{"compound": "CdHg6ZnSe8", "space_group": "No. 111", "method": "HISS", "calculated widest band gap in the vicinity of the Fermi level [eV]": 0.617, "calculated gap between the highest occupied and lowest unoccupied levels [eV]": 0.617}
{"compound": "MnZnS2", "space_group": "P3m1", "system": "spins alternating (10-11) planes", "method": "r2SCAN", "largest local magnetic moment (spin contribution) [μ_B]": 4.300, "energy relative to the FM-initialized state [meV per Mn atom]": -125.8}
{"compound": "LaSeF", "space_group": "No. 187", "system": "at a temperature of 300 K", "method": "r2SCAN", "median mean free path of heat-carrying phonons [nm]": 27, "median group velocity v_g of the heat carriers [km s⁻¹]": 2.5, "median τ of heat-carrying phonons [ps]": 10}
{"compound": "non-crystalline 49.1Ta2O5–32.7Nb2O5–18.2SiO2 (mol%)", "method": "r2SCAN+rVV10", "remark": "a learned potential made the glass", "harmonic heat capacity at 500 K [J/g·K]": 0.433, "harmonic heat capacity at 600 K [J/g·K]": 0.450}
{"compound": "Fe2TlSe2", "space_group": "No. 139", "method": "revTPSS", "net spin moment [μB/atom]": 1.15}
{"compound": "RbGa3", "space_group": "No. 119", "method": "HSE06", "calculated E_g^dir [eV]": 0.78, "bandgap calculated with spin–orbit coupling (SOC) [eV]": 0.57}
{"compound": "Y2SiMoO8", "space_group": "No. 82", "method": "HSE06+BSE", "binding energy E_b of the lowest-energy direct exciton [eV]": 0.999, "first bright exciton energy E_X [eV]": 2.988, "refractive index n at 589 nm with electron-hole interaction": 2.114}
{"compound": "La2YHfP4", "space_group": "No. 10", "method": "r2SCAN", "absorptive part of the interband relative permittivity at 0.5 eV": 2.8, "absorptive part of the interband relative permittivity at 0.75 eV": 0.89, "absorptive part of the interband relative permittivity at 1 eV": 0.45, "absorptive part of the interband relative permittivity at 1.25 eV": 1.8, "absorptive part of the interband relative permittivity at 1.5 eV": 6.3, "absorptive part of the interband relative permittivity at 2 eV": 8.4}
{"compound": "V8Au (110)", "space_group": "No. 139", "system": "6.3 Å thick film", "method": "r2SCAN", "work function φ [eV]": 4.67}
{"compound": "Rb2LiRuF6", "space_group": "No. 225", "method": "r2SCAN", "hull distance [meV/atom]": 13, "cohesive energy per atom [eV per atom]": 4.13, "ρ [g cm⁻³]": 4.66}
{"compound": "Ba4CaCu2Fe4F28", "space_group": "No. 5", "method": "r2SCAN+U", "calculated E_g^dir [eV]": 0.70}
{"compound": "CsInCl4", "space_group": "No. 88", "method": "r2SCAN+rVV10", "electron effective mass m* [m_e]": 0.68}
{"compound": "Cu6Zn6Al", "space_group": "Fmm2", "system": "(110) surface", "method": "r2SCAN", "E_surf [J/m2]": 1.53}
{"compound": "CaFeSi2O6", "space_group": "P-1", "method": "HSE06", "calculated E_g^dir [eV]": 3.77}
{"compound": "LaYSc2O6", "space_group": "No. 31", "method": "r2SCAN+D3(BJ)-ATM", "volume [Å³ per atom]": 12.7}
{"compound": "A-type Sm2O3", "system": "at a temperature of 300 K", "method": "r2SCAN", "percentage ratio of third-order to harmonic forces under classical thermal sampling": 15, "% of heat-carrying phonon scattering from 4ph processes": 13, "tunnelling contribution as a percentage of thermal conductivity": 5}
{"compound": "RbLiBr2", "space_group": "No. 71", "system": "external pressure of 4.5 GPa", "method": "r2SCAN", "volume [Å³ per atom]": 26.5, "experiment": "RbLiBr2 (Cmcm) at ambient pressure: volume = 31.56 Å³/atom (diffraction)"}
{"compound": "Hf4C2BiP", "space_group": "P-6m2", "method": "r2SCAN", "reflectivity (450 nm) [%]": 47, "reflectivity (550 nm) [%]": 57, "reflectivity (633 nm) [%]": 56, "reflectivity (650 nm) [%]": 57}
{"compound": "Sm3NiGaS7", "space_group": "No. 173", "method": "r2SCAN", "sulfur 3p occupation number per atom": 4.7, "normalized first moment of the occupied S 3p projected density of states about the VBM [eV]": -2.36}
{"compound": "Fe5Ni7", "space_group": "P4/mmm", "method": "r2SCAN+rVV10", "ρ [g cm⁻³]": 8.73, "decomposition energy ΔE_d (compound minus competing phases) [meV/atom]": 2, "cohesive energy per atom [eV per atom]": 5.03, "DOS at the Fermi level [per eV per atom]": 0.52}
{"compound": "CaMg2Ge2", "space_group": "No. 129", "method": "r2SCAN", "absorptive part of the interband relative permittivity at 3 eV": 22, "absorptive part of the interband relative permittivity at 5 eV": 6.3}
{"compound": "Mg5Bi2", "space_group": "No. 15", "method": "r2SCAN+rVV10", "spectral extent of optical hyperbolicity [eV]": 0.00, "absorptive part ε_2 of the interband dielectric function averaged from 800 to 2500 nm": 48}
{"compound": "LaPdF7", "space_group": "No. 14", "method": "r2SCAN", "average Bader charge of La [e]": 2.44, "average Bader charge of Pd [e]": 1.96, "average Bader charge of F [e]": -0.63}
{"compound": "Sr3Ga3N5", "space_group": "No. 2", "method": "r2SCAN", "bulk modulus K [GPa]": 103}